Computed values

2H-CuFeO2 by r²SCAN+U -> magnetic polarization J 0.00 T, energy of the lowest non-ferromagnetic order relative to the ferromagnetic state -12 meV per magnetic atom [experiment: CuFeO2 (delafossite, rhombohedral, R-3m): saturation moment per atom 1.25 μB (powder, in a saturating field, 8 K, pulsed-field magnetization)]
PtSi/Si(100) metal-semiconductor junction, with Er segregation by r²SCAN with HSE06 band edges (remark: this method failed its lab check; 4f levels left out) -> electron injection barrier 0.43 eV, hole injection barrier 0.69 eV
Y2CuAu (Amm2) by r2SCAN meta-GGA -> bulk resistivity times mean free path along the axis where the product is largest 20.5 ×10⁻¹⁶ Ω m²
Ga4SnO8 (C2/m) by r2SCAN meta-GGA -> E_above_hull 10 meV atom⁻¹, crystal binding energy relative to isolated atoms 4.90 eV atom⁻¹, D_calc 5.81 g/cm3, ΔEf with SOC -2.025 eV atom⁻¹
Ca(NH3)2(BH4)2 (Pbcn) by r²SCAN+rVV10 -> magnitude of e²qQ/h at the B site 0.129 MHz, position of the highest-frequency peak in the boron NQR spectrum 0.072 MHz, zz component of the N electric-field-gradient tensor in its principal axis system -7.04 ×10²¹ V/m², N-site field-gradient asymmetry parameter 0.05, magnitude of e²qQ/h at the N site 3.48 MHz, position of the highest-frequency peak in the nitrogen NQR spectrum 2.65 MHz
CsAcCdTe3 (Cmcm) by r²SCAN+rVV10 -> formation energy from the elements -1.37 eV atom⁻¹
Rb2KBi2Cl9 (P321) by r²SCAN+rVV10 -> theoretical Eg^dir 3.63 eV, theoretical electronic band gap Eg with SOC included 2.47 eV
AgAl2AsSe2 (I-4m2) by HSE06 hybrid DFT -> theoretical Eg^dir 1.89 eV, theoretical electronic band gap Eg with SOC included 1.81 eV
PbInClF2 (P2_1/m) by r²SCAN+rVV10 -> NN Pb–F separation 2.46 Å, NN In–F separation 2.48 Å, NN Pb–Cl separation 2.95 Å
RbO3Cl (R3m) by r2SCAN meta-GGA -> D_calc 3.277 g/cm3, average nearest-neighbor distance ⟨dNN⟩ 1.805 Å, a-axis length 6.066 Å, cell length c 8.060 Å, ⟨dNN⟩ (Rb site, 19-fold coordination) 3.392 Å [experiment: density 3.19 g/cm³ (hexagonal), a = 6.089, c = 8.174 Å (298 K, X-ray powder diffraction)]
CuTaTe2 (P2_1/m) by r2SCAN meta-GGA -> mean interband ε″ (800–2500 nm) 8.6
Au/CdS(0001) metal-semiconductor junction by r2SCAN meta-GGA -> specific interfacial energy 0.509 J m-2
K3Al12O4N10 (P-42m) by r²SCAN+rVV10 -> bulk elastic modulus 25 GPa
TiCoRuAl (F-43m), T = 300 K by r2SCAN meta-GGA -> cubic anharmonicity of the forces at classical thermal amplitudes as a percentage of the harmonic term 9, four-phonon percentage of the total scattering rate of heat-carrying phonons 4, coherence contribution to lattice thermal conductivity in percent 0.00
BaSr6Ca8 (R-3) by r2SCAN meta-GGA -> zz component of the Ba electric-field-gradient tensor in its principal axis system 1.64 ×10²¹ V/m², Ba-site field-gradient asymmetry parameter 0.00, magnitude of e²qQ/h at the Ba site 9.37 MHz, position of the highest-frequency peak in the barium NQR spectrum 4.69 MHz, zz component of the Sr electric-field-gradient tensor in its principal axis system -0.80 ×10²¹ V/m², Sr-site field-gradient asymmetry parameter 0.16
Ru2As3P (Pm) by r²SCAN shifted to the HSE06 gap -> RI at 589 nm (along b) 4.66, 589 nm refractive index for polarization 35° off the c-axis 5.09, index of refraction at 589 nm along a principal axis tilted 34° from a 5.12
TlZnAlF6 (Imma) by r2SCAN meta-GGA -> electron band mass 1.30 m_e
UCr4C4 (I4/m) by r2SCAN meta-GGA -> bulk elastic modulus 188 GPa
TiNb3O2Cl7 (C2/c) by r²SCAN+U -> E_above_hull 0.0 meV atom⁻¹, D_calc 3.36 g/cm3
LiTlMn2Br6 (C2/c) by r²SCAN+U+rVV10 -> formation energy from the elements -1.21 eV atom⁻¹
A-type Pu2O3 by r²SCAN+U -> NN Pu–O separation 2.32 Å
Mg3CuGa3Ge2 (P-62m) by r2SCAN meta-GGA (remark: metallic, and in good metals electrons carry most of the heat) -> electronic part of the thermal conductivity at 300 K derived from the electrical resistivity via the W–F law 41 W/mK, B/G 2.13, longitudinal acoustic velocity 4.74 km s⁻¹, shear-wave speed cs 2.54 km s⁻¹, mean sound speed 2.84 km s⁻¹, Debye temperature (ΘD) 326 K, κ_min 0.81 W/mK
La6ZnGe (I4/mmm) by r2SCAN meta-GGA -> n(Ge 4s) per atom summed over filled states 1.3, EF-referenced center of mass of the occupied Ge 4s partial DOS -8.18 eV, n(Ge 4p) per atom summed over filled states 2.8, EF-referenced center of mass of the occupied Ge 4p partial DOS -2.15 eV
NaZr2VF11 (C2/m) by r²SCAN+U and HSE06 (remark: has imaginary modes) -> high-frequency relative permittivity 2.20, index of refraction (n) 1.48, birefringence magnitude 0.013, below-gap reflectance 0.038, clamped-ion polarisability 14.9 Å³ per formula unit, highest polar longitudinal optical phonon frequency 677 cm^-1
film of CoAl(110) on AlN(10−10) by r²SCAN+rVV10 with HSE06 band edges -> electron injection barrier 3.01 eV
Bi2Se3 (P-3m1) by r²SCAN+rVV10 -> E_exf per unit area 17.0 meV/Å², exfoliation energy per atom 50 meV atom⁻¹, exfoliation energy from a more stable stacking 18.5 meV/Å²
RbGa(SeO4)2 (P-3) by r2SCAN meta-GGA -> E_above_hull 0.0 meV atom⁻¹, crystal binding energy relative to isolated atoms 3.85 eV atom⁻¹, D_calc 4.01 g/cm3
C6H6F4N2O3 (P2_1) by r²SCAN+rVV10 -> E_above_hull 202 meV atom⁻¹, crystal binding energy relative to isolated atoms 4.74 eV atom⁻¹, D_calc 1.90 g/cm3
monoclinic HfO2 (P21/c), Ba on Hf's site next to a vacancy of O by HSE06 hybrid DFT (remark: the host may rearrange around Ba_Hf–v_O(+2); a lower state of Ba_Hf–v_O(+2) may be missing) -> magnetic moment (q = +2) 0 μB
Ca3AlN3 (P4/mmm), uniaxial strain ∥ [001]: +1% by PET-OMAD-S (machine-learned potential) -> lowest optical-branch frequency at the BZ center (negative for an imaginary mode) 157.7 cm^-1
Cu4HfTe4 (P-43m) by HSE06 hybrid DFT -> theoretical Eg^dir 2.33 eV
purpurite (MnPO4) by r²SCAN+U -> theoretical Eg^dir 1.51 eV